Computed values

trigonal Li₃Ag₄Zn₂ (space group P3̄m1) by r2SCAN → states at the Fermi level per eV per atom of its element (Ag 4d) 0.038, states at the Fermi level per eV per atom of its element (Zn 3d) 0.005
Ti3Pd7 (space group C2/m), (100) surface, 20.6 Å film by MEAM (force field) → surface energy 2.56 J/m2
hexagonal AgCuGa₂O₄ (space group P6̄m2) by r2SCAN with HSE06 band edges (remark: only lower bounds) → p type limit above valence band -0.78 eV
Si₂AsSe₂ glass by r2SCAN+rVV10 (remark: a learned potential made the glass) → density 3.475 g/cm³, Young's modulus 29.479 GPa, mean coordination 3.007, mean bond length 2.347 Å, formation energy -0.181 eV/atom
monoclinic In₅Ga₂P₃As₄ (space group Cm), neutral In vacancy (site 3 of 5), 42-atom cell by LDA (remark: doubtful) → net spin moment of the cell 0.498 μB, largest spin moment on one atom 0.059 μB
Ti2MnPtC (space group P4/mmm) by r2SCAN → quadrupole coupling size (Mn) 72.9 MHz, highest NQR line (Mn) 21.9 MHz, field gradient Vzz (C) 0.41 ×10²¹ V/m², field gradient's asymmetry (C) 0.00
trigonal Y₃Ga₅TiO₁₄ (space group P321) by r2SCAN → mean Bader basin volume (Y) 12.9 Å³, mean Bader basin volume (Ga) 8.1 Å³, mean Bader basin volume (Ti) 6.9 Å³, mean Bader basin volume (O) 13.6 Å³
rhombohedral Rb₃K₃TeS₂Se₃ (space group R3), +1.5% uniaxial strain along [1-100], other dimensions held by r2SCAN → lowest optical phonon at the zone centre (negative if imaginary) 41.75 cm⁻¹
spinel FeSc₂S₄ by r2SCAN → net moment 0.00 μB/atom
rhombohedral Ti₂Ru₃Sb₂ (space group R3m), at 600 K by r2SCAN → lattice thermal conductivity 5.6 W/(m K), isotopically pure lattice thermal conductivity 5.7 W/(m K), lattice thermal conductivity in 100 nm grains 4.1 W/(m K), lattice thermal diffusivity 2.3 mm²/s, isochoric heat capacity 2.42 MJ/(m³ K), heat capacity weighted anharmonic linewidth percent of frequency 0.86
tetragonal CaZr₄Ru₅ (space group P4/mmm) by r2SCAN → field gradient Vzz (Ca) -1.55 ×10²¹ V/m², field gradient's asymmetry (Ca) 0.00, quadrupole coupling size (Ca) 1.53 MHz, highest NQR line (Ca) 0.328 MHz
Pb3Cd2O8 (space group C2/m) by r2SCAN → energy of formation -1.04 eV/atom
trigonal In₅AlP₄As₂ (space group P3m1) by HSE06 (remark: doubtful: it includes the strain energy of another functional's geometry) → energy of formation -0.21 eV/atom
monoclinic Tl₃ErI₆ (space group C2) by r2SCAN+rVV10 → energy of formation -1.04 eV/atom
Cs4P2Se6·4H2O (space group Pnnm) by r2SCAN → energy above hull 0.0 meV/atom, cohesive energy 3.31 eV/atom, density 3.74 g/cm³
tetragonal Cu₄HfTe₄ (space group I4̄2m) by r2SCAN+rVV10 → field gradient Vzz (Hf) -3.46 ×10²¹ V/m², field gradient's asymmetry (Hf) 0.00, quadrupole coupling size (Hf) 282 MHz, highest NQR line (Hf) 60.4 MHz, field gradient Vzz (Te) -7.48 ×10²¹ V/m², field gradient's asymmetry (Te) 0.38
orthorhombic Sc₆IrIn₅ (space group Immm) by r2SCAN → shear modulus 36.9 GPa, Young's modulus 95.7 GPa, Poisson ratio 0.30, density 6.74 g/cm³, hydrostatic bulk modulus 77.6 GPa
m-Li₂ZrO₃ by r2SCAN → mean electron mass 0.80 m_e
trigonal Zr₄STe₇ (space group P3m1) by HISS+SOC (remark: doubtful: the gap is so narrow that the bands may be crossed or inverted) → theoretical smallest direct gap 1.034 eV
orthorhombic CsCeNiS₃ (space group Cmcm) by r2SCAN + SOC → orbital moments (spins along a, Ni) 0.049 μB, orbital moments (spins along c, Ni) 0.083 μB
orthorhombic BaTi₄O₉ (space group Pmmn) by r2SCAN → density 4.50 g/cm³, energy above competing phases 9 meV/atom, cohesive energy 6.67 eV/atom; vs expt.: density = 4.522 g/cm³ (orthorhombic, calculated from X-ray cell)
orthorhombic LiEu₃O₄ (space group Pnma) by r2SCAN → permittivity at 633 nm (ε1) 3.9, permittivity at 633 nm (ε2) 2.4
CsI7Br12 (space group P-1) by r2SCAN+rVV10 → field gradient Vzz (Cs) -4.46 ×10²¹ V/m², field gradient's asymmetry (Cs) 0.83, quadrupole coupling size (Cs) 0.370 MHz, highest NQR line (Cs) 0.073 MHz
monoclinic NiFe₂(PO₄)₂ (space group P2₁/c), at 600 K by r2SCAN+U → lattice thermal conductivity 3.2 W/(m K), isotopically pure lattice thermal conductivity 3.2 W/(m K), lattice thermal conductivity in 100 nm grains 2.7 W/(m K), lattice thermal diffusivity 0.99 mm²/s, isochoric heat capacity 3.19 MJ/(m³ K), heat capacity weighted anharmonic linewidth percent of frequency 3.9
orthorhombic Ra₂La₂Fe₄O₁₁ (space group Cmmm) by r2SCAN+U → sizes of spin moments (with spin-orbit coupling, Fe) 3.80 μB
monoclinic PbTiO₃ (space group Cc) by r2SCAN → hole mass (normal to the ab plane) 1.4 m_e, hole mass (along b) 1.9 m_e, hole mass (along a) 36 m_e
orthorhombic LaPd₂Ga (space group Pnma), one gallium and one palladium atom with their lattice sites swapped, charge: 0 by r2SCAN → energy to exchange two nearby atoms 0.77 eV
ZrO₂ covered by Cr₃Ti by r2SCAN with HSE06 band edges (remark: a learned potential made the glass; doubtful) → hole barrier 3.98 eV
monoclinic BiIn₃Se₆ (space group P2₁/m) by r2SCAN+rVV10 → volume 26.7 Å³/atom
Cmc21 Si2N2O(110) on P42/mnm TiO2(110) by r2SCAN+rVV10 with HSE06 band edges → valence offset (film less substrate) 1.27 eV, conduction offset (film less substrate) 4.54 eV
monoclinic Nb₃Se₅Cl₇ (space group P2₁/m) by rev-vdW-DF2 → volume 24.8 Å³/atom; vs expt.: volume = 24.81 Å³/atom (diffraction)
SrAg3Au (space group I4mm) by r2SCAN → bulk modulus 64 GPa